Computed values

orthorhombic ZrCuRbSe3 (space group Cmcm, no. 63) was studied in HSE06+D3, where its calculated band gap equals 0.94 eV. Measurements on ZrCuRbSe3 (Cmcm) find a band gap of 0.95 eV (diffuse reflectance).

Within DFT-r2SCAN, orthorhombic GaZnON (space group Pmc2_1, no. 26) is found to have a powder d of 12.1 pm/V, a largest d with pump and harmonic polarised alike of 20.5 pm/V and a Miller ratio of 0.180 pm/V.

cubic AlCu2Mg3 (space group Fd-3m, no. 227) was studied in DFT-r2SCAN, where its colour CIELAB (L*) equals 91, its colour CIELAB (a*) equals 0.00, its colour CIELAB (b*) equals 3 and its colour CIELAB (C*) equals 3.

rhombohedral Zn4HgS2Se3 (space group R3m, no. 160) was studied in HISS, where its calculated smallest direct gap equals 2.295 eV and its hole mass (harmonic mean over directions) equals 0.377 m_e.

Within DFT-r2SCAN, rhombohedral VHgF6 (space group R-3, no. 148) is found to have a volume of 14.0 Å³/atom.

Within DFT-PBEsol, the (001) surface of CsO3 (space group P21/c) (7.7 Å film) is found to have a surface electron affinity of 3.30 eV.

K2GaI3 (space group Immm) was studied in r2SCAN+rVV10, where its energy above hull equals 76 meV/atom, its cohesive energy equals 2.74 eV/atom, its density equals 3.63 g/cm³ and its formation energy with spin-orbit coupling equals -1.189 eV/atom.

Within DFT-r2SCAN, hexagonal Sn2RhZr6 (space group P-62m, no. 189) is found to have a bulk modulus of 117 GPa.

Within r2SCAN + spin-orbit coupling, TlPb2Br5 (space group I4/mcm) is found to have a valence spin splitting of 0.00 meV, a valence spin splitting coefficient α of 0.00 eV Å, a conduction spin splitting of 0.00 meV and a conduction spin splitting coefficient α of 0.00 eV Å.

Within DFT-HSE06, trigonal Pu2CrBa3O9 (space group P-3m1, no. 164) is found to have a calculated band gap of 1.73 eV.

rhombohedral UCo2N2 (space group R-3m, no. 166) was studied in DFT-r2SCAN, where its net magnetic moment equals 0.92 μB/atom.

tetragonal Tl6SeI4 (space group P4/mnc, no. 128) was studied in BEEF-vdW, where its lattice constant a equals 9.772 Å and its lattice constant c equals 10.183 Å. In the lab, it shows a = 9.178, c = 9.675 Å (diffraction).